| compound | symmetry | functional | heat of formation [eV per atom] | measured |
|---|---|---|---|---|
| Na₄Cu₃FeO₈ | P1̄ | r2SCAN+U | -1.3 | - |
| Zr6AlSe2 | Pnnm | DFT-r2SCAN | -0.9 | - |
| BaMnF₆ | Fm3̄m | r2SCAN+U | -3.2 | - |
| TeSO₄ | Cc | DFT-r2SCAN | -1.1 | - |
| Ba₂Y₂Mn₄O₁₁ | Cmmm | r2SCAN+U | -2.8 | - |
| Cu₄AuAl | C2/m | DFT-r2SCAN | -0.1 | - |
| SrCaCuSi₃ | Fmmm | DFT-r2SCAN | -0.6 | - |
| LuWN₃ | Ama2 | DFT-r2SCAN | -1.2 | - |
| Cs₂Ag₂BaCl₆ | C2/m | r2SCAN+rVV10 | -1.8 | - |
| BaAuGa | P6₃/mmc | DFT-r2SCAN | -0.7 | - |
| Ca₅Au₂Ge₂ | Cmce | DFT-r2SCAN | -0.7 | - |
| SrPbO3 | C2/m | r2SCAN+rVV10 | -1.9 | SrPbO3 (Pnma): formation enthalpy = -949.4 kJ/mol (powder, 298.15 K, isoperibol solution calorimetry in 6M HCl) |